Simulation summary

## monoclinic ZrO2 in #14, Ca_{Zr}
DFT-HSE06 results
remark: the host may rearrange around Ca_Zr(0)
metastable transition level above valence band (0/-1): 1.67 eV
metastable transition level below conduction band (0/-1): 3.54 eV

## ZrNb3O6 (zirconium niobium oxide) in #148, electron carriers
r²SCAN + spin-orbit coupling results
remark: The undoped crystal's own electrons and holes change the coefficient by 10 μV/K or more up to 10¹⁸ per cm³ at 900 K, and the second set's often at heavier doping and lower temperature too. Those values hang on the gap, and on giving electrons and holes the same relaxation time. r2SCAN usually makes a gap too narrow. HSE06 gives these bands a gap of 1.93 eV
highest power factor over relaxation time (300 K): 12 ×10¹⁰ W/(m K² s)
highest power factor over relaxation time (600 K): 12 ×10¹⁰ W/(m K² s)
highest power factor over relaxation time (900 K): 9.7 ×10¹⁰ W/(m K² s)

## Y2RuZn2 in Immm
DFT-r2SCAN results
interband ε2 (3 eV): 16
interband ε2 (5 eV): 6.3

## Eu2Li2Te2HF in #115, 1 + 1 superlattice
DFT-HSE06 results
magnetic moment: 1.8 μB/atom

## Ir-Pd-Pt compound IrPdPt3 in #2
DFT-r2SCAN results
states at the Fermi level per eV per atom of its element (Ir 5d): 1.97
states at the Fermi level per eV per atom of its element (Pd 4d): 1.22
states at the Fermi level per eV per atom of its element (Pt 5d): 1.37

## TaC (tantalum carbide) in #189, -1% biaxial strain in the (10-10) plane
DFT-r2SCAN results
volume: 12 Å³/atom
observed: unstrained TaC (Fm-3m): volume 11.04 Å³/atom (diffraction)

## AgCo(SeO4)2 in C2/m
r²SCAN+U shifted to the HSE06 gap results
refractive index at long wavelengths: 2.32
electronic permittivity: 5.37
refractive index at 589 nm: 1.84
birefringence at long wavelengths: 0.430
birefringence at 589 nm: 0.911
onset of direct absorption at 1 per μm: 1.23 eV

## Sr3Zn2Sb4 (strontium zinc antimonide) in #12
r²SCAN+rVV10 results
remark: metallic, and in good metals electrons carry most of the heat
bulk over shear modulus: 1.71
longitudinal sound speed: 3.69 km/s
transverse sound speed: 2.11 km/s
mean sound speed: 2.35 km/s
Debye temperature: 226 K
minimum lattice thermal conductivity: 0.46 W/(m K)

## V-Mn-Ni compound V4Mn3Ni in #47
r²SCAN + spin-orbit coupling results
spin magnetisation: 0.14 T

## NbMoBr6Cl4 in #1
r²SCAN+U+rVV10 results
electron effective mass: 3.60 m_e

## Nb6CoAs2 in P-62m
DFT-r2SCAN results
electrons per atom (filled shells, Nb 4d): 4.3
band centre from the Fermi level (filled shells, Nb 4d): -2.60 eV
electrons per atom (filled shells, Co 3d): 7.8
band centre from the Fermi level (filled shells, Co 3d): -2.65 eV
electrons per atom (filled shells, As 4s): 1.4
band centre from the Fermi level (filled shells, As 4s): -12.62 eV

## RbK2Cu3P2 (rubidium potassium copper phosphide) in #166
DFT-PBEsol results
volume: 23 Å³/atom